MgMn2N3 (P3112)
functional: DFT (r2SCAN)
volume: 9.1 Å³/atom

zinc-blende GaP (F-43m)
functional: DFT (r2SCAN)
hole mass (harmonic mean over directions): 0.226 m_e
experiment: hole mass = 0.6 m_e (weighted average)

Sr2Co2O5 (Pmmm)
functional: r2SCAN+U
density: 5.41 g/cm³
energy above competing phases: 57 meV/atom

silicon diphosphide (P-3m1, No. 164)
functional: DFT (r2SCAN)
calculated band gap: 0.00 eV
experiment: SiP2 (phase not stated): band gap = 2.0 eV

LiBS4 (C2/c, No. 15)
functional: the learned potential PET-MAD, at its own relaxed structure and not DFT's
volume in a learned potential, at its own relaxed structure: 20.17 Å³ per atom
formation energy in a learned potential, at its own relaxed structures: -0.530 eV per atom
energy above rivals in a learned potential, at its own relaxed structures: 95 meV per atom

thallium cobalt trichloride (P6_3/mmc, No. 194)
functional: r2SCAN+rVV10
largest atomic moment: 2.57 μB
magnetisation: 0.00 T
lead of parallel spins over the best other order: -68 meV per magnetic atom

LiMgPdCu (P4/nmm, No. 129)
functional: DFT (PBEsol)
energy of formation: -0.28 eV/atom

Rb2TlInH4 (Amm2, No. 38)
functional: hybrid DFT (HSE06)
calculated band gap: 1.01 eV

wurtzite aluminum nitride (P6_3mc, No. 186), biaxially strained by +1% in the (0001) plane
functional: DFT (PBEsol)
elastic constant C13: 103.8 GPa
elastic constant C33: 328.1 GPa
elastic constant C44: 114.4 GPa
energy relative to the unstrained cell: 2.836 meV/atom
mean in-plane stress, positive in tension: 4.344 GPa
Poisson's ratio (Hill average): 0.243
experiment: unstrained AlN (P63mc): Poisson's ratio = 0.25 (ceramic, hot-pressed); unstrained AlN (hexagonal, P63mc): C44 = 118 GPa (single crystal, 298 K); unstrained AlN (wurtzite, P63mc): C13 = 99 GPa (298 K), C33 = 395 GPa

SrMg8Pt (P4/m, No. 83)
functional: DFT (r2SCAN)
width of the hyperbolic range of photon energy: 0.00 eV
chroma C*: 3
lightness L*: 88
redness a*: 2
yellowness b*: 2
least plasma energy over polarisations: 4.93 eV

BaN (C2/m, No. 12)
functional: DFT (r2SCAN)
volume: 30.8 Å³/atom

rock-salt HfC (Fm-3m), at 4 GPa
functional: DFT (PBEsol)
remark: without LO-TO splitting
top optical phonon: 467 cm-1

SiAsH (P3m1, No. 156)
functional: HSE06+D3
calculated band gap: 2.42 eV

LiRaF3 (Pm-3m, No. 221)
functional: r2SCAN0
calculated band gap: 10.37 eV

B2PSb (R3m, No. 160), biaxially strained by +1% in the (0001) plane
functional: DFT (PBEsol)
strain normal to the (0001) plane: -0.264 %

Nb2Al (P-3m1)
functional: r2SCANh
calculated band gap: 0.00 eV
experiment: Nb2Al (P42/mnm): band gap = 0 eV (a metal, no gap)

LaYSn6 (Fm-3m, No. 225)
functional: PET-OMAD-S (machine-learned potential)
bulk modulus: 58 GPa

Sr(HF2)F (P4/nmm)
functional: DFT (r2SCAN)
volume: 13.7 Å³/atom

Sc2NBr2 (P-3m1)
functional: r2SCAN+rVV10
density: 4.64 g/cm³
energy above competing phases: 7 meV/atom
cohesive energy: 5.20 eV/atom
states at Fermi level: 0.33 per eV per atom

WSF4 (I4mm, No. 107)
functional: r2SCAN+D4, at 0 K, by one route
spontaneous polarisation: 79.2 μC/cm²

B2 RuGa, P = 6 GPa
functional: DFT (LDA)
volume: 12.8 Å³/atom
experiment: RuGa (Pm-3m) at ambient pressure: volume = 13.64 Å³/atom (diffraction)

Ac2SeS2 (P-3m1)
functional: r2SCAN+D4
energy of formation: -2.49 eV/atom

Hf6O9N2 (P1, No. 1)
functional: DFT (PBE)
density: 9.70 g/cm³
energy above competing phases: 36 meV/atom
cohesive energy: 7.59 eV/atom

MoSTe (R3m), at 4 GPa
functional: PBE+D3(BJ)
lowest optical phonon at the zone centre (negative if imaginary): 165.7 cm⁻¹

WCSe (Pmn21), sheet, 1 layer
functional: PBE+D3(BJ)
cleavage energy: 0.75 J/m2

Li3Sc2Mg2B2 (P-6m2, No. 187)
functional: DFT (r2SCAN)
density: 1.83 g/cm³
energy above competing phases: 22 meV/atom
cohesive energy: 3.48 eV/atom
states at Fermi level: 0.54 per eV per atom

Bi2CuO2Br3 (P4/nmm)
functional: vdW-DF3-opt2
density: 7.36 g/cm³
energy above competing phases: 16 meV/atom

LiTiTe2 (P-3m1, No. 164)
functional: MACE-MPA-0 (machine-learned potential)
volume: 23.6 Å³/atom

iron(III) selenide (Pmmn, No. 59)
functional: DFT (PBE)
calculated band gap: 0.00 eV

RbYS2 (R-3m, No. 166), biaxially strained by -1% in the (0001) plane
functional: DFT (PBEsol)
lattice constant a: 3.977 Å
lattice constant c: 22.80 Å
density: 3.805 g/cm³
mean distance to the nearest neighbour: 2.865 Å
shortest distance from S to its first shell of neighbours: 2.732 Å
longest distance from S to its first shell of neighbours: 2.732 Å
experiment: unstrained RbYS2 (R-3m): a = 4.044, c = 22.827 Å (302 K, diffraction)

ThGe (Fm-3m, No. 225)
functional: r2SCAN+rVV10
net moment: 0.00 μB/atom

Rb2NiPdF6 (P4/mmm, No. 123)
functional: r2SCAN+U
calculated band gap: 1.65 eV